Calculated properties

r2SCAN+U and HSE06 predicts that CuNiP2O7 (space group C2) has a wavenumber ν̃ of the most intense IR line of 1013 cm-1, an IR intensity of the most intense mode of 2299 km/mol, a total infrared absorption intensity of 8806 km/mol and a largest ωLO among the polar modes of 1259 cm-1. DFT-r2SCAN predicts that USr2BaN4 (space group Fmm2) has a formation energy per atom of -1.21 eV per atom. DFT-r2SCAN gives Ag2KCs3F9 (space group P-3m1) a spacing between the uppermost valence band and the next one of like spin of 0.25 eV. r2SCAN+DMFT at 600 K with J = 0.1 eV and a fixed double counting predicts that Nb5Ti2HfSe12 (space group P321) (j: 0.1, double counting: fixed, bands: r2scan, kelvin: 600) has a relative DMFT spectral weight of the magnetic ions at the poorer gap edge (taken as 0 for no gap or a gap set by a wide band) of 0.00 %. r2SCAN+rVV10 predicts that C26H28Cl2CuN4O8 (space group P-1) has a net magnetic moment μ of 0.01 μ_B/atom. N12 predicts that V3Cu2 (space group I4/mmm) has an average DOS within approximately ±0.4 eV of the Fermi level of 0.813 states/eV per atom. DFT-HSE06 predicts that manganese tungstate (MnWO4) (space group Cmcm) has a largest absolute integrated magnetization in any Mn atomic sphere of 4.21 μ_B. Measurements on MnWO4 (wolframite, monoclinic P2/c) find an ordered moment of 4.5 μB (for Mn, 9 K, neutron diffraction). DFT-r2SCAN gives Ir2Ni5Fe (space group Pbam) a partial DOS of Fe 3d states at EF per eV and Fe atom of 0.40, a partial DOS of Ni 3d states at EF per eV and Ni atom of 0.87 and a partial DOS of Ir 5d states at EF per eV and Ir atom of 0.94. DFT-r2SCAN gives Sn2MnSc6 (space group P-62m) an ε2^inter(3 eV) of 9.4 and an ε2^inter(5 eV) of 7.0. DFT-r2SCAN predicts that thorium nitride chloride (ThNCl) (space group P4/nmm) has a wavenumber ν̃ of the most intense IR line of 369 cm-1, an IR intensity of the most intense mode of 2727 km/mol, a total infrared absorption intensity of 3547 km/mol and a largest ωLO among the polar modes of 633 cm-1. r2SCAN+U gives the (111) surface plane of WTaO4 (space group Cmmm) (outermost layer 2 O, subsurface TaW, from the bulk band edges) a surface electron affinity of 3.95 eV. r2SCAN+rVV10 gives CoGd4Cl5 (space group C2/m) a spacing between the uppermost valence band and the next one of like spin of 0.39 eV. DFT-HSE06 predicts that BeCdTe2 (space group Pmc21) has a calculated electronic band gap of 2.31 eV. r2SCAN with HSE06 band edges gives a N-on-O substitution in X1 phase yttrium orthosilicate (Wyckoff 4e, x = 0.29, y = 0.07, z = 0.34) a zero-phonon energy for electron capture at a centre of charge 0 of 4.31 eV, a dFC (electron capture, initial charge state 0) of 1.39 eV, a mean phonon energy ħω for electron capture at q = 0 of 63 meV, a lower bound on the Huang–Rhys factor S for electron capture in charge state 0 of 22.0 and a peak emission energy Eem for electron capture at charge 0 (if radiative) of 2.93 eV. GW (G0W0@HSE06) predicts that silicon carbide (SiC) (space group Imm2) has a calculated lowest direct band-gap energy E_dir of 2.749 eV. In experiments on SiC (cubic, F-43m), the smallest direct gap is 6.0 eV (300 K). DFT-r2SCAN gives the 121Sb Mössbauer spectrum of Rh2Y2Sb (space group Immm) an isomeric shift of Sb referred to InSb of 2.31 mm/s, a quadrupole coupling eQV_zz at the Sb site of -3.95 mm/s, an antimony electric field gradient (Vzz) of 9.02 ×10²¹ V/m² and an asymmetry parameter η of the Sb EFG tensor of 0.10. r2SCAN+rVV10 gives CdSrCs2Sb2 (space group Pmc21) a strontium electric field gradient (Vzz) of 1.76 ×10²¹ V/m², an asymmetry parameter η of the Sr EFG tensor of 0.27, a Sr quadrupolar coupling magnitude of 13.0 MHz, a highest pure quadrupole resonance frequency of strontium of 2.15 MHz, a cadmium electric field gradient (Vzz) of -3.96 ×10²¹ V/m² and an asymmetry parameter η of the Cd EFG tensor of 0.86. r2SCAN, from the Fermi surface gives Ta6Te5 (space group Cmcm) a directionally averaged Drude plasma energy of 1.23 eV. DFT (LDA) gives BaCaS2 (space group P63/mmc) a calculated electronic band gap of 1.88 eV. DFT-r2SCAN gives Ta4Ti3Ba2O18 (space group P21/c) an E_above_hull of 1 meV per atom, a cohesion energy of 7.04 eV per atom, a density of 6.93 g/cc and a ΔEf with SOC of -3.295 eV per atom. v2-sregTM predicts that the (0001) surface plane of Sn6PtSr2 (space group P-3m1) (12.0 Å slab) has a vacuum work function of 4.30 eV. DFT-r2SCAN gives PrRuSi (space group P4/nmm) a number of 5d electrons per praseodymium atom in filled states of 2.2, a centroid of the occupied Pr 5d PDOS (EF = 0) of -1.89 eV, a number of 4d electrons per ruthenium atom in filled states of 7.5, a centroid of the occupied Ru 4d PDOS (EF = 0) of -2.48 eV, a number of 3p electrons per silicon atom in filled states of 2.7 and a centroid of the occupied Si 3p PDOS (EF = 0) of -3.06 eV. r2SCAN+rVV10 with HSE06 band edges gives N on O's site in K5AgO2S (space group P4/mmm) a zero-phonon energy for hole capture at a centre of charge -1 of 2.32 eV, a reorganization energy for hole capture by the q = -1 defect of 0.58 eV, a ⟨ħω⟩ (h⁺ capture, initial q = -1) of 42 meV, a lower limit of the Huang-Rhys parameter for hole capture at q = -1 of 13.7, a classical barrier height Eb for nonradiative h⁺ capture at q = -1 of 1.31 eV and a peak emission energy Eem for hole capture at charge -1 (if radiative) of 1.74 eV. DFT-PBEsol gives BaMn3O4 (space group Cmmm) an average DOS within approximately ±0.2 eV of the Fermi level of 0.432 states/eV per atom, a spin polarization near the Fermi level of -46.74 % and a largest atomic spin magnetic moment of 3.476 μ_B.